Computed values

## orthorhombic Y₂Ge [Pmma]
r2SCAN results
theoretical energy band gap: 0.00 eV

## TiPtSi [F-43m], at 6 GPa
HSE06 results
theoretical energy band gap: 1.65 eV

## CSe2 [P42/mnm], started as P42/mnm
PBEsol+D3 results
theoretical energy band gap: 2.56 eV

## monoclinic Sn₂Pd₄Ca₃ [C2/m]
r2SCAN results
theoretical energy band gap: 0.00 eV

## SrCaNb2O6 [Pmn21], +2.25% uniaxial strain along [010]
LDA results
theoretical energy band gap: 0.00 eV

## MgCdS2 [I41/amd]
AM05 results
theoretical energy band gap: 0.83 eV

## CuPN2 [I-42d]
CAM-B3LYP results
theoretical energy band gap: 6.59 eV

## trigonal Au₆Ba₁₄N₃ [P3m1]
r2SCAN results
theoretical energy band gap: 0.00 eV

## tetragonal ZnNi₆Ta [P4/mmm]
r2SCAN results
theoretical energy band gap: 0.00 eV

## (010) monoclinic NiSr₂Ge₂ surface [C2/m], film thickness 4.3 Å
r2SCAN+SOC results
theoretical energy band gap: 0.00 eV

## Rb3NI [P-1]
HSE06 results
theoretical energy band gap: 0.00 eV

## monoclinic CeSrNa₂O₄ [P2/m]
HSE06 results
theoretical energy band gap: 4.11 eV

## orthorhombic Ga₂Mg₃Ba [Immm]
r2SCAN results
theoretical energy band gap: 0.00 eV

## trigonal Mg₂O₃H₂ [P-3m1]
HSE06 results
theoretical energy band gap: 5.82 eV

## trigonal Al₆PAs₄Sb [P3m1], cell parameters taken from Ga₆PAs₄Sb
HISS results
theoretical energy band gap: 1.42 eV

## holmium aluminate perovskite
HSE06 results
remark: 4f levels left out
theoretical energy band gap: 7.63 eV

## titanite-type CaSi₂O₅ [C2/c]
HSE06 results
theoretical energy band gap: 6.96 eV

## monoclinic Ga₂Cu₂SeSTe₂ [C2]
HISS results
theoretical energy band gap: 1.82 eV

## orthorhombic TiGe [Pnma]
PBEsol results
theoretical energy band gap: 0.00 eV

## monoclinic Cu₂K₆O₅ [C2/m]
HSE06 results
theoretical energy band gap: 2.81 eV

## cubic Mn₄ZrMg [F-43m]
HSE06 results
theoretical energy band gap: 0.00 eV

## orthorhombic germanium diselenide [Fdd2]
HSE06 with spin-orbit coupling results
theoretical energy band gap: 2.42 eV
experiment: GeSe2 (amorphous): optical gap 2.1 eV (298 K)

## WNb [Fd-3m], on the lattice of TaNb
HSE06 results
theoretical energy band gap: 0.00 eV

## Bi2Se3S [Cm]
r2SCAN+D3(BJ) results
theoretical energy band gap: 1.06 eV

## monoclinic In₅P₃As₂ [C2]
PBEsol+D3(BJ) results
remark: doubtful: the gap is so narrow that the bands may be crossed or inverted
theoretical energy band gap: 0.11 eV
experiment: In5P3As2 (alloy, F-43m): band gap 0.93 eV (film, 4 K, photoluminescence)

## tetragonal AuCa₄O₅ [I4/m]
PBEsol+D3 results
theoretical energy band gap: 0.00 eV

## monoclinic UTl₅Te₄ [C2/m]
HSE06 results
theoretical energy band gap: 0.00 eV

## tetragonal CuCd₄ [I4/mmm], cell parameters taken from Au₄Cu
r2SCAN results
theoretical energy band gap: 0.00 eV

## tetragonal Fe₅VSi₄ [P4/mmm]
r2SCAN results
theoretical energy band gap: 0.00 eV

## (100) orthorhombic cadmium telluride surface [Pbca], film thickness 7.8 Å
PBEsol results
theoretical energy band gap: 0.95 eV
experiment: bulk CdTe (cubic, F-43m): band gap 1.45 eV

## AuCd-type PtMo, +1.5% biaxial strain parallel to (001)
HSEsol results
theoretical energy band gap: 0.00 eV

## YZnPS [R-3m], sheet, 1 layer
r2SCAN+D3(BJ)-ATM results
theoretical energy band gap: 1.47 eV